crystal & space group & case & functional & remark & result & experimental value \\
\hline
Nd$_{3}$GaO$_{6}$ & Cmc2$_{1}$ & - & HSE06 & - & cell volume per atom 15 Å³ per atom & volume 14.77 Å³/atom (diffraction) \\
ZnTe & P6$_{3}$mc & Te$_\text{i}$ defect & r2SCAN+rVV10 with HSE06 band edges & - & unpaired-electron count n$_{unp}$ at a net charge of +2 0.00; unpaired-electron count n$_{unp}$ at a net charge of +1 1; unpaired-electron count n$_{unp}$ at a net charge of 0 0.00; unpaired-electron count n$_{unp}$ at a net charge of -2 0.00 & - \\
ZnGaON & P3m1 & - & HSE06 & - & cell volume per atom 12 Å³ per atom & - \\
Mg4P6ON12 & I-43m & - & r²SCAN & - & low-frequency dielectric constant 7 & - \\
In7N3Sb4 & R3 & - & PBEsol & without LO-TO splitting & highest-frequency Γ mode without LO–TO splitting 478 cm-1 & - \\
Zr$_{6}$CoIn$_{2}$ & P$\bar{6}$2m & - & OFR2 & doubtful: it includes the strain energy of another functional's geometry & formation energy -0.3 eV per atom & - \\
SiH$_{4}$ & I$\bar{4}$3m & biaxial ε$_{∥}$ = -2.4%, (111) plane & optPBE-vdW & doubtful & harmonic average of the effective mass of holes over crystal directions 1.425 m₀ & - \\
Bi$_{2}$ScGaO$_{6}$ & P2$_{1}$/c & - & r²SCAN & - & shear modulus of elasticity 74.3 GPa; Young's modulus E 196 GPa; Poisson's ratio 0.32; density ρ 8.46 g/cm3; bulk modulus B 176 GPa; universal elastic anisotropy index 0.18 & - \\
KTe2 & Immm & - & r2SCAN+rVV10 & - & calculated VBM–CBM gap 0.0 eV & - \\
SrMn$_{2}$Bi$_{2}$ & I4/mmm & under 0.5 GPa & r²SCAN & - & cell volume per atom 28 Å³ per atom & - \\
CuAu-ordered Ga2SbAs & P-4m2 & As on Ga's site, in the growth that favours it most & r2SCAN+rVV10 with HSE06 band edges & further charges may be stable & formation energy in the +2 charge state with the Fermi level at the valence band maximum 1.61 eV; formation energy in the +1 charge state with the Fermi level at the valence band maximum 1.55 eV; formation energy in the 0 charge state with the Fermi level at the valence band maximum 1.82 eV & - \\
I-4 BPO4(100) on Fm-3m AgCl(110) & - & - & r2SCAN+rVV10 & - & work of separation (WoS) 0.22 J/m2; minimum interfacial distance 2.36 Å; interface dipole potential -0.80 eV & - \\
amorphous Ti$_{7}$Ni$_{3}$ & - & - & r²SCAN & a learned potential made the glass & density ρ 5.649 g/cm3; average coordination number 12.49; mean bond length 2.781 Å; formation energy -0.151 eV per atom & - \\
Zr2RuGa3 & P63/mmc & neutral Ru vacancy, 36-atom cell & PBEsol+DMFT & - & largest lasting magnetic moment of any d shell in the paramagnetic regime 0.100 μB; highest instantaneous on-site magnetic moment of the d electrons 1.517 μB & - \\
CdSnAsSb & R3m & ε = +4.5% along [0001], all other strain components zero & HSE06 & - & electronic density of states near the Fermi level (within about 0.2 eV) 0.020 states/eV per atom; elastic strain energy 12.33 meV per atom; tension-positive uniaxial stress 2.467 GPa & - \\
KMn$_{2}$PdBr$_{8}$ & P$\bar{1}$ & - & r2SCAN+U+rVV10 & - & conduction-band density-of-states effective mass 3.4 m₀; effective DOS N$_{c}$ (T = 300 K) 1.6e+20 per cm³; splitting between the lowest CB and the next like-spin CB 0.16 eV; effective mass of a hole (m*$_{h}$) 9.2 m₀; m$_{h}$* (DOS) 9.1 m₀; effective valence band density of states (300 K) 6.9e+20 per cm³ & - \\
Pa$_{4}$PuO$_{10}$ & R$\bar{3}$m & - & r²SCAN & - & Pa 6d PDOS at E$_{F}$ (states/eV/Pa atom) 0.051; Pa 5f PDOS at E$_{F}$ (states/eV/Pa atom) 1.41; Pu 6d PDOS at E$_{F}$ (states/eV/Pu atom) 0.034; Pu 5f PDOS at E$_{F}$ (states/eV/Pu atom) 0.34; O 2p PDOS at E$_{F}$ (states/eV/O atom) 0.017 & - \\
amorphous Si$_{18.8}$P$_{10.3}$K$_{5.1}$O$_{65.8}$ & - & - & r2SCAN+rVV10 & a learned potential made the glass; the cells have voids & isochoric specific heat capacity from harmonic phonons at 500 K 0.939 kJ/(kg K); isochoric specific heat capacity from harmonic phonons at 600 K 0.998 kJ/(kg K) & - \\
PuNi3-type YIr$_{3}$ & - & (01$\bar{1}$2) facet, terminated by 3 Ir, with Y beneath & r²SCAN & - & work function φ 4.4 eV & - \\
CsAlSeS & Ama2 & -0.5% uniaxial strain parallel to [001] & r2SCAN50 & - & calculated minimum vertical band gap 6.462 eV; elastic strain energy 0.032 meV per atom; tension-positive uniaxial stress -0.058 GPa & - \\
Ag2GeS3 & P21/c & - & HSE06 & - & calculated VBM–CBM gap 2.1 eV & Ag2GeS3 (Cmc21): optical gap 2.04 eV (extrapolated as for an indirect gap, at an unstated temperature, by diffuse reflectance, on a polycrystalline sample) \\
C9H7NO4Zn & C2/c & F on O's site, site 8f at 0.06 0.1 0.57, in equilibrium with the phases into which the crystal would decompose & r2SCAN+rVV10 with HSE06 band edges & - & formation energy ΔE$_{f}$ with the Fermi level at the center of the bandgap 1.65 eV & - \\
ordered Mg$_{0.5}$Zn$_{0.5}$F$_{2}$ & Pnc2 & - & GW (G0W0@r2SCAN) & - & calculated minimum direct band gap 9.64 eV; quasi-particle pole strength at the valence band top 0.82; quasiparticle weight at the conduction band minimum 0.88; calculated electronic band gap E$_{g}$ with SOC included 9.58 eV; calculated direct band gap with SOC 9.64 eV & - \\
LiAl$_{7}$ & P4/mmm & - & anisotropic Eliashberg theory in r2SCAN & - & anisotropic Eliashberg T$_{c}$ (r2SCAN, with any spin-orbit correction) 1.3 K & - \\
Sc$_{2}$FeRhGa$_{4}$ & Amm2 & - & r²SCAN & - & Sc 3d PDOS at E$_{F}$ (states/eV/Sc atom) 0.54; Fe 3d PDOS at E$_{F}$ (states/eV/Fe atom) 0.76; Rh 4d PDOS at E$_{F}$ (states/eV/Rh atom) 0.33; Ga 4s PDOS at E$_{F}$ (states/eV/Ga atom) 0.022; Ga 4p PDOS at E$_{F}$ (states/eV/Ga atom) 0.19 & - \\
C6H12CaMnO12 & C2/c & - & r2SCAN+U+rVV10 & - & bulk modulus K 33 GPa & - \\
Zr$_{3}$Co$_{8}$Zn & R3m & - & r²SCAN & - & density ρ 8.33 g/cm3 & - \\
YCu$_{2}$Zn$_{2}$ & P4/nmm & - & r²SCAN & - & Y 4d PDOS at E$_{F}$ (states/eV/Y atom) 1.01; Cu 3d PDOS at E$_{F}$ (states/eV/Cu atom) 0.093; Zn 3d PDOS at E$_{F}$ (states/eV/Zn atom) 0.010 & - \\
monoclinic Ag$_{2}$CaF$_{8}$Ru & P2/m & - & r²SCAN & - & E$_{hull}$ 64 meV per atom; cohesive energy of the solid 4.01 eV per atom; density ρ 4.86 g/cm3 & - \\
ScZrFeNi & P4mm & - & r²SCAN & - & worst-axis resistivity scaling figure of merit ρ$_{0}$ × λ 14.2 ×10⁻¹⁶ Ω m²; current spin polarization 37 % & - \\
Ba$_{3}$Se$_{2}$S & Immm & - & r2SCAN+rVV10 & - & Ba root mean square displacement (1D RMSD) at 298 K 0.102 Å; Se root mean square displacement (1D RMSD) at 298 K 0.104 Å; S root mean square displacement (1D RMSD) at 298 K 0.108 Å & - \\
GaRuSbO$_{6}$ & P4$_{2}$nm & temperature: 300 K & r²SCAN & - & median free path of the heat carriers 90 nm; median group velocity of heat-carrying phonons 3.9 km s⁻¹; median relaxation time τ of the heat carriers 18 ps & - \\